At the r2SCAN+SOC level, CB electrons in InSn2Br5 in I4/mcm shows a Seebeck coefficient at 300 K (doping 1e+18 per cm³) of -493 μV/K, a Seebeck coefficient at 300 K (doping 1e+19 per cm³) of -296 μV/K, a Seebeck coefficient at 300 K (doping 1e+20 per cm³) of -107 μV/K and a Seebeck coefficient at 300 K (doping 1e+21 per cm³) of -42 μV/K.
According to r²SCAN, NaMg2AlSeS3 in Cm (+2% (010) biaxial strain, out-of-plane dimension fixed) has an energy relative to the unstrained cell of 5.930 meV/atom and a mean in-plane stress, positive in tension of 2.017 GPa.
According to r2SCAN+rVV10, Cs6GaSb3 in P21/m has a calculated least direct gap of 1.11 eV and a calculated band gap with spin-orbit coupling of 0.96 eV.
According to r²SCAN, the 189Os Mössbauer effect in TbOsGa3 in Pm-3m has an isomer shift against a source of ¹⁸⁹Ir (Os) of 0.38 mm/s.
According to r²SCAN, TiMnB3 in Cmcm has a quadrupole coupling size (Mn) of 21.1 MHz and a highest NQR line (Mn) of 5.71 MHz.
According to r2SCAN+rVV10, a Fm-3m Ag (111)/I41/a CaWO4 (101) stack has a shortest distance across of 2.44 Å and an interface dipole of 0.926 eV.
According to r2SCAN+U, NiAu2F8 in P21/c has an elastic constant (C11) of 71.5 GPa, an elastic constant (C12) of 15.6 GPa, an elastic constant (C13) of 22.1 GPa, an elastic constant (C22) of 34.5 GPa, an elastic constant (C23) of 14.6 GPa and an elastic constant (C33) of 47.3 GPa.
At the r2SCAN+rVV10 level, K3Sm2TbTe6 in C2/m shows an energy of formation of -1.67 eV/atom.
According to r2SCAN+U, Ti2O3 in Cc has a volume of 11.4 Å³/atom. When Ti2O3 (R-3c) is measured, the volume is 10.44 Å³/atom (diffraction).
According to the RPA on the bulk modulus (on r2SCAN's orbitals), TaReB in P-62m has a bulk modulus by the RPA of 320 GPa.
At the r2SCAN with HSE06 band edges level, interstitial H in GaAlO3 in Pna21 (in the growth that favours it most) shows a formation energy with Fermi level at valence band top (charge +1) of -2.47 eV and a formation energy with Fermi level at valence band top (charge -1) of 6.98 eV.
According to r²SCAN, Rh3AgZn4 in P4/mmm has a plasma frequency of 5.39 eV, a rms Fermi velocity of 8.31 ×10⁵ m/s, a resistivity times mean free path of 14.3 ×10⁻¹⁶ Ω m², a lowest plasma frequency of 5.23 eV, a highest plasma frequency of 5.47 eV and a resistivity times mean free path along best axis of 14.0 ×10⁻¹⁶ Ω m².
At the HSE06 level, Fe3Si2O8 in P21/c shows an electronic permittivity of 3.89, a refractive index of 1.97, a birefringence of 0.038, a reflectance below the gap of 0.107 and an electronic polarisability of 16.8 Å³ per formula unit.
According to PBEsol, CSi4 in I41/amd has a density of states within about 0.2 eV of the Fermi level of 0.103 states/eV per atom, a shear modulus (Hill average) of 66.98 GPa, a Young's modulus (Hill average) of 169.3 GPa, an elastic constant C11 of 181.8 GPa, an elastic constant C12 of 86.12 GPa and an elastic constant C13 of 82.54 GPa.
At the HSE06 level, Mg on Zr's site next to Si on Zr's site in monoclinic ZrO2 in P21/c (remark: the host may rearrange around Mg_Zr–Si_Zr(0)) shows a binding energy (positive if they attract) (Mg_Zr(0) + Si_Zr(0) → Mg_Zr–Si_Zr(0)) of 1.02 eV.
At the r²SCAN level, Ba2Y2O5 in P21/c (fixed Ba2Bi2O5 cell) shows a mean distance to the nearest neighbour of 2.348 Å and a mean distance from the Y site to its 4 nearest neighbours of 2.254 Å.